First-principles data

DFT (r2SCAN) gives Ca1 Cs1 O4 V1 (space group P21/m) (remark: elastically unstable) an elastic constant (C11) of 87.8 GPa, an elastic constant (C12) of 12.9 GPa, an elastic constant (C13) of 18.7 GPa, an elastic constant (C22) of 49.3 GPa, an elastic constant (C23) of 15.9 GPa and an elastic constant (C33) of 58.7 GPa.
DFT (r2SCAN) predicts that monoclinic Cu2GeS3 has a rms displacement along one axis at 298 K (Cu) of 0.120 Å, a rms displacement along one axis at 298 K (Ge) of 0.087 Å and a rms displacement along one axis at 298 K (S) of 0.092 Å.
r2SCAN+rVV10 predicts that ZnGeAs2(101) (I-42d) on an AgInS2(101) (I-42d) substrate, fit 2 has a work of separation of 0.75 J/m² and a shortest distance across of 2.34 Å.
DFT (r2SCAN) predicts that Ag2 Mn3 O8 Se2 Sr4 (space group I4/mmm) has a volume of 14.7 Å³ per atom.
DFT (r2SCAN) predicts that Fe4 Ge1 Si3 Y2 (space group Amm2) (+1.2% biaxial strain in the (001) plane) (remark: without LO-TO splitting) has a highest zone-center phonon of 423 cm⁻¹.
r2SCAN with spin–orbit coupling predicts that electrons in RuBi4I2 (space group I4/m) (remark: The undoped crystal's own electrons and holes change the coefficient by 10 μV/K or more up to 10¹⁸ per cm³ at 600 K and up to 10¹⁹ at 900 K, and the second set's often at heavier doping and lower temperature too. Those values hang on the gap, and on giving electrons and holes the same relaxation time. r2SCAN usually makes a gap too narrow. HSE06 gives these bands a gap of 0.83 eV) has a highest power factor over relaxation time (300 K) of 9.0 ×10¹⁰ W/(m K² s), a highest power factor over relaxation time (600 K) of 20 ×10¹⁰ W/(m K² s) and a highest power factor over relaxation time (900 K) of 28 ×10¹⁰ W/(m K² s).
DFT (r2SCAN) predicts that La3 Rh1 Sn5 (space group P-62m) has a states at the Fermi level per eV per atom of its element (La 5d) of 0.79, a states at the Fermi level per eV per atom of its element (La 4f) of 0.11, a states at the Fermi level per eV per atom of its element (Rh 4d) of 1.08, a states at the Fermi level per eV per atom of its element (Sn 5s) of 0.10 and a states at the Fermi level per eV per atom of its element (Sn 5p) of 0.40.
DFT (r2SCAN) predicts that Sc3NbPd12 (space group Im-3m) has a magnetic moment of 0.00 μB per atom.
GFN1-xTB (tight binding) gives C6 Si5 W1 (space group C222) a volume of 11.9 Å³ per atom.
DFT (r2SCAN) predicts that Ti2BC (space group Cmcm) (remark: metallic, and in good metals electrons carry most of the heat) has a bulk over shear modulus of 1.29, a longitudinal sound speed of 9.90 km/s, a transverse sound speed of 6.11 km/s, a mean sound speed of 6.74 km/s, a Debye temperature of 916 K and a minimum lattice thermal conductivity of 2.6 W/(m K).
DFT (r2SCAN) predicts that Mo1 Ta2 Ti2 (space group C2/m) has a volume of 17.1 Å³ per atom.
hybrid DFT (HSE06) predicts that layered LiNbO2 (-2.4% uniaxial strain along [11-20]) has a lattice constant a of 2.887 Å, a lattice constant c of 10.45 Å, a density of 5.902 g/cm³, a mean distance to the nearest neighbour of 2.087 Å, a shortest distance from O to its first shell of neighbours of 2.081 Å and a longest distance from O to its first shell of neighbours of 2.138 Å. Measurements on unstrained LiNbO2 (P63/mmc) find a = 2.9, c = 10.46 Å (experimental value quoted from earlier work).
DFT (r2SCAN) gives Ga1 Mg1 S4 Y1 (space group Imma) (at 600 K) a frequency below which heat is carried (50%) of 49 cm-1 and a frequency below which heat is carried (90%) of 131 cm-1.
hybrid DFT (HSE06) predicts that Ba1 Ni1 O4 Sr2 (space group C2/c) (at 5 GPa) has a lattice constant a of 11.29 Å, a lattice constant b of 7.536 Å, a lattice constant c of 6.622 Å, a density of 5.778 g/cm³, a mean distance to the nearest neighbour of 2.183 Å and a shortest distance from Sr to its first shell of neighbours of 2.539 Å.
hybrid DFT (HSE06) gives As1 Ir2 S2 Sb1 (space group P21) (+2.25% shear strain between [100] and [010]) (remark: doubtful) an electron effective mass of 0.49 electron masses.
r2SCAN+U predicts that Ba1 Cr1 F6 In1 (space group P3m1) has a quadrupole coupling size (In) of 16.5 MHz, a highest NQR line (In) of 2.75 MHz, a field gradient Vzz (Cr) of 0.74 ×10²¹ V/m², a field gradient's asymmetry (Cr) of 0.00, a quadrupole coupling size (Cr) of 2.69 MHz and a highest NQR line (Cr) of 1.35 MHz.
DFT-PBEsol predicts that Ni1 Zn13 (space group C2/m) has a density of states within about 0.4 eV of the Fermi level of 0.234 states/eV per atom.
DFT (r2SCAN) predicts that Au6Zn2In (space group C2/m) has a volume of 17.5 Å³ per atom.
DFT (r2SCAN) gives antiperovskite Mn3InN (space group Pm-3m) a reflectance (450 nm) of 43 %, a reflectance (550 nm) of 42 %, a reflectance (633 nm) of 45 % and a reflectance (650 nm) of 46 %.
PBEsol+DMFT at 600 K with J = 0.7 eV, paramagnetic gives MnV5N3 (space group Cm) (j: 0.7, double counting: following, bands: pbesol, kelvin: 600) a paramagnet's gap by DMFT of 0.0 eV, a mass enhancement by DMFT of 1.88, an electronic heat capacity coefficient γ by DMFT, per formula unit of 40.9 mJ/(mol K²), a paramagnet's largest lasting local moment along one axis by DMFT of 1.46 μB and a largest instantaneous local moment along one axis by DMFT of 2.42 μB.
DFT (r2SCAN) gives B1 Ir2 La1 Zn2 (space group P4/mmm) an elastic constant (C11) of 374 GPa, an elastic constant (C12) of 96.8 GPa, an elastic constant (C13) of 60.7 GPa, an elastic constant (C33) of 246 GPa, an elastic constant (C44) of 72.6 GPa and an elastic constant (C66) of 104 GPa.
DFT (r2SCAN) predicts that Bi1 Cu1 O8 W2 (space group P-1) has an energy above hull of 28 meV/atom, a cohesive energy of 5.62 eV/atom, a density of 7.98 g/cm³ and a formation energy with spin-orbit coupling of -1.831 eV/atom.
r2SCAN+rVV10 with HSE06 band edges gives an interstitial H atom in Ba2 Ga1 Ge1 N1 (space group P21/m) a transition level above valence band (+1/0) of 0.37 eV and a transition level below conduction band (+1/0) of 0.01 eV.
r2SCAN+rVV10 predicts that Ba6 S20 Sn7 (space group C2/c) has an elastic constant (C44) of 17.8 GPa, an elastic constant (C55) of 18.2 GPa, an elastic constant (C66) of 19.8 GPa, an elastic constant (C15) of -0.3 GPa, an elastic constant (C25) of 2.7 GPa and an elastic constant (C35) of 1.4 GPa.
r2SCAN+rVV10 predicts that P42/mcm AgTaF6(001) on Cmcm CsCuO(100) has a work of separation of 0.827 J/m², a shortest distance across of 2.16 Å and an interface dipole of 0.982 eV.
DFT (r2SCAN) gives Al1 Pt1 Y1 (space group P21/m) a mean Bader charge (Y) of 1.71 e, a mean Bader charge (Pt) of -3.18 e and a mean Bader charge (Al) of 1.47 e.
DFT (r2SCAN) predicts that largely disordered Pb3Zr on amorphous Al2O3 with 4.5 O/nm² between them (remark: a learned potential made the glass; this method failed its lab check) has an effective work function of 4.465 eV.
r2SCAN+U+rVV10 shifted to the HSE06 gap gives Co3 Cr1 O8 (space group C2/m) a calculated onset above band gap of 0.32 eV, an onset of direct absorption at 10 per μm of 2.92 eV, a direct absorption at 589 nm of 0.00 per μm and an efficiency of an ideal solar cell 0.5 μm thick by direct absorption of 15.2 %.
r2SCAN+rVV10 gives Ag1 Cu2 I4 Rb1 (space group I222) an energy above hull of 71 meV/atom, a cohesive energy of 2.79 eV/atom, a density of 4.93 g/cm³ and a formation energy with spin-orbit coupling of -0.514 eV/atom.
DFT (r2SCAN) gives Au1 Ge2 Rh1 (space group R-3m) a unscreened plasma energy of free electrons of 3.10 eV, a least unscreened plasma energy over polarisations of 2.90 eV, a sunlight absorbed by an opaque piece of 49 %, a daylight through a 10 nm film of 25 % and a width of hyperbolic range of 0.00 eV.
hybrid DFT (HSE06) predicts that NaPbCoH6 (space group F-43m) has an electron effective mass of 0.60 electron masses.
DFT (r2SCAN) predicts that CsAlTaSi2N5 (space group Cm) has a density of 3.59 g/cm³, an energy above competing phases of 78 meV/atom, a cohesive energy of 5.73 eV/atom and a states at Fermi level of 0.15 per eV per atom.